Computed values

We ran r2SCAN+rVV10 on BiOF (001) with a Si (110) overlayer, fit 2 and found that its ideal work of separation is 0.907 J m⁻², its shortest interatomic distance across the interface is 1.68 Å and its interfacial dipole is 1.55 eV.

We ran hybrid DFT (HSE06) on TiCu2Zn (F-43m) and found that its lowest ω_opt(Γ) (< 0 if imaginary) is 162.6 1/cm.

When Mg2SnSiN4 (I-42m) (at 3 GPa) is calculated with DD-r2SCANH, the calculated min. direct gap is 3.957 eV.

When Ba3Mg3Sn8 (Immm) is calculated with DFT (r2SCAN), the wavelength of the dip in R(λ) is 660 nm and the minimum reflectance of the dip is 45 %.

When SrAg6Al2 (P4/mmm) is calculated with DFT (r2SCAN), the interband part of Im ε(ω) at a photon energy of 0.5 eV is 84, the interband part of Im ε(ω) at a photon energy of 0.75 eV is 80, the interband part of Im ε(ω) at a photon energy of 1 eV is 38, the interband part of Im ε(ω) at a photon energy of 1.25 eV is 22, the interband part of Im ε(ω) at a photon energy of 1.5 eV is 19 and the interband part of Im ε(ω) at a photon energy of 2 eV is 10.

When lead incorporated on the bismuth sublattice (site 1 of 2) in LiIrBi2O6 (R3) (1 out of 8) is calculated with SG4, the DOS near E_F (about ±0.4 eV) is 0.451 states/eV per atom.

When the (103) surface of Y2TeSe2 (Immm) is calculated with r2SCAN+rVV10, the surface energy σ is 0.6 J m⁻².

When Nd3Pt2 (R-3) is calculated with DFT (r2SCAN), the stiffness coefficient c11 is 90.3 GPa, the stiffness coefficient c12 is 66.2 GPa, the stiffness coefficient c13 is 60.5 GPa, the stiffness coefficient c33 is 97.4 GPa, the stiffness coefficient c44 is 14.8 GPa and the stiffness coefficient c14 is -6.0 GPa.

We ran DFT-PBEsol on Hg2MnZnS2Se2 (P1) (under biaxial strain of +1.5% in the (001) plane) and found that its V/N is 24 Å^3/atom.

We ran PET-OMAD-S (machine-learned potential) on MgPd3Cu2 (P-3m1) (under biaxial strain of +4.5% in the (10-10) plane) and found that its E_strain is 31.85 meV/atom and its mean in-plane stress σ_∥ (positive = tensile) is 7.887 GPa.

We ran PET-OMat-S (machine-learned potential) on neutral lithium at an interstitial site in Rb3KNa2Bi2 (P3m1) (32-atom host supercell, chemical potentials taken from the elemental phases) and found that its formation energy is 0.5 eV.

We ran DFT (r2SCAN) on Ra2EuSbO6 (Fm-3m) and found that its N_v at 300 K is 1.6e+20 cm^-3, its valence-band separation E_v1 − E_v2 within the VBM spin channel is 0.00 eV and its energy separation between the spin-up and spin-down valence-band maxima is 0.50 eV.

When CrPt3 (Pm-3m) is measured, the ordered moment is 2.88 μB (for Cr, polarized neutron diffraction). We ran mBEEF on CrPt3 (I4/mmm) and found that its DOS near E_F (about ±0.2 eV) is 1.213 states/eV per atom, its spin polarisation in the vicinity of the Fermi level is 39.92 % and its maximum local spin moment is 3.063 μB.

When V2CuAu (P4mm) is calculated with DFT (r2SCAN), the modulus of elasticity in shear is 65.2 GPa, the elastic modulus is 170 GPa, the Poisson's ratio is 0.30, the ρ is 10.5 g/cm^3, the hydrostatic bulk modulus is 144 GPa and the A^U is 0.77.

When Ti2CuPtGa2 (P-6m2) is calculated with SevenNet-l3i5 (machine-learned potential), the polycrystalline shear modulus in the Voigt-Reuss-Hill approximation is 28.84 GPa, the Hill-averaged Young's modulus is 80.99 GPa, the elastic stiffness constant C11 is 214.3 GPa, the elastic stiffness constant C12 is 164.9 GPa, the elastic stiffness constant C13 is 106.8 GPa and the elastic stiffness constant C33 is 145.2 GPa.

When TiHg (P4/mmm) is calculated with DFT (r2SCAN), the net spin moment is 0.6 μB/atom.

When YPt2 on 4H-SiC (000-1) is calculated with DFT (r2SCAN), the interfacial energy is 1.02 J m⁻².

We ran r2SCAN+rVV10 on Al2Si2O5(OH)4 (Cc) and found that its in-plane electron effective mass is 0.49 m₀, its electron effective mass m_n* (density of states) is 0.48 m₀, its effective conduction band density of states (300 K) is 8.4e+18 cm^-3, its splitting between the lowest and second-lowest conduction bands is 0.63 eV, its hole effective mass is 17 m₀ and its in-plane effective mass of holes is 13 m₀.

Experimentally, unstrained As (R-3m) has a highest zone-centre phonon of 257 cm⁻¹ (A1g mode, crystalline As, Raman spectroscopy). When gray As (under biaxial strain of +1.2% in the (0001) plane) is calculated with rev-vdW-DF2 (remark: without LO-TO splitting), the highest Γ-point phonon frequency is 231 1/cm.

When Co2Sb3Te (Pm) is calculated with DFT (r2SCAN), the abs. cross section per particle volume (small sphere in water, 400–700 nm) is 7.7 μm²/μm³ and the abs. cross section per particle volume (small sphere in water, 700–1350 nm) is 2.9 μm²/μm³.

In experiments on Sr2V2O7 (P41), the volume is 14.50 Å³/atom (diffraction). When Sr2V2O7 (C2/m) is calculated with PET-MAD-S 1.6+D3(BJ) (machine-learned potential), the V/N is 16 Å^3/atom.

When InPSeS3 (P1) is calculated with r2SCAN+rVV10, the pressure derivative of the highest mode frequency is 5.0 cm-1/GPa, the mode Grüneisen parameter of the highest-frequency phonon is 0.23, the minimum mode Grüneisen parameter γ_min (ω ≥ 50 cm-1) is 0.17 and the volumetric elastic modulus is 25 GPa.

We ran r2SCAN+rVV10, from the optical spectrum on Bi3Te2S2 (C2/m) and found that its Drude plasma frequency is 2.97 eV.

When MgO2 (Pa-3) (-3% biaxial strain in the (001) plane) is calculated with G0W0+BSE, the E_b (lowest direct exciton) is 3.310 eV, the energy of the lowest optically active exciton is 7.740 eV and the n(589 nm) with excitonic effects is 1.642.

We ran r2SCAN+rVV10 on C21H25NO6 (P1) and found that its m_e* at 8° from a is 28 m₀.

We ran r2SCAN+U on Mn7O12 (Im-3) and found that its real dielectric function ε_1(633 nm) is 6.5 and its imaginary permittivity ε″ at 633 nm is 4.4.

We ran hybrid DFT (HSE06) on a (11-20)-oriented In5N2As2Sb surface (R3m) (6.0 Å thick film) and found that its valence band maximum below the vacuum level is 5.0 eV.

When Ba2CoF6 (P-1) (at 300 kelvin) is calculated with r2SCAN+U, the Λ_median of heat-carrying phonons is 7.2 nm, the median speed of heat-carrying phonons is 2.1 km/s and the κ-weighted median phonon relaxation time is 3.6 ps.

We ran r2SCAN + spin-orbit coupling on holes in BaSr2As4 (Fdd2) (remark: The undoped crystal's own electrons and holes change the coefficient by 10 μV/K or more up to 10¹⁸ per cm³ at 600 K and up to 10¹⁹ at 900 K, and the second set's often at heavier doping and lower temperature too. Those values, of which some even have their sign reversed, hang on the gap, and on giving electrons and holes the same relaxation time. r2SCAN usually makes a gap too narrow. HSE06 gives these bands a gap of 1.11 eV) and found that its thermopower S with 1e+18 carriers/cm³ at 300 K is 653 μV/K, its thermopower S with 1e+19 carriers/cm³ at 300 K is 455 μV/K, its thermopower S with 1e+20 carriers/cm³ at 300 K is 259 μV/K and its thermopower S with 1e+21 carriers/cm³ at 300 K is 87 μV/K.

When CaWO4 (101) with a Pt (111) overlayer is calculated with r2SCAN+rVV10, the shortest interatomic distance across the interface is 2.15 Å and the interfacial dipole is 1.72 eV.

When K6Be8O11 (P-1) is calculated with DFT (r2SCAN), the effective mass of holes in a direction inclined at 11° to [1−11] is 7.5 m₀ and the effective mass of holes in a direction inclined at 11° to [111] is 16 m₀.

When CuPd(110) on TeO2(101) (paratellurite structure) is calculated with r2SCAN+rVV10, the interface distance d_int is 1.83 Å.